Calculations on LaAl(BO₃)₂ (R3̄, no. 148) with an estimate of Ce³⁺'s light (r²SCAN+U ΔSCF and a learned potential's force constants, scaled to measurement) yield an estimated photon energy of 5d → 4f emission from trivalent cerium of 3.76 eV.

Calculations on YF3 (P-3c1) with an estimate of Ce³⁺'s light (r²SCAN+U ΔSCF and a learned potential's force constants, scaled to measurement) yield an estimated photon energy of 5d → 4f emission from trivalent cerium of 4.63 eV.

With an estimate of Ce³⁺'s light (r²SCAN+U ΔSCF and a learned potential's force constants, scaled to measurement), we obtain for Gd2MgB4O10 (P21/c) an estimated photon energy of 5d → 4f emission from trivalent cerium of 3.13 eV.

Calculations on CaY₂ZnAl₂Hf₂O₁₂ (I4̄2d, no. 122) with an estimate of Ce³⁺'s light (r²SCAN+U ΔSCF and a learned potential's force constants, scaled to measurement) yield an estimated photon energy of 5d → 4f emission from trivalent cerium of 2.85 eV.

Calculations on Sr₂LaAlO₅ (P2₁/c, no. 14) with an estimate of Ce³⁺'s light (r²SCAN+U ΔSCF and a learned potential's force constants, scaled to measurement) yield an estimated photon energy of 5d → 4f emission from trivalent cerium of 2.65 eV.

Calculations on Gd₄Lu₂Al₉SiO₂₃N (C2, no. 5) with an estimate of Ce³⁺'s light (r²SCAN+U ΔSCF and a learned potential's force constants, scaled to measurement) yield an estimated photon energy of 5d → 4f emission from trivalent cerium of 1.73 eV.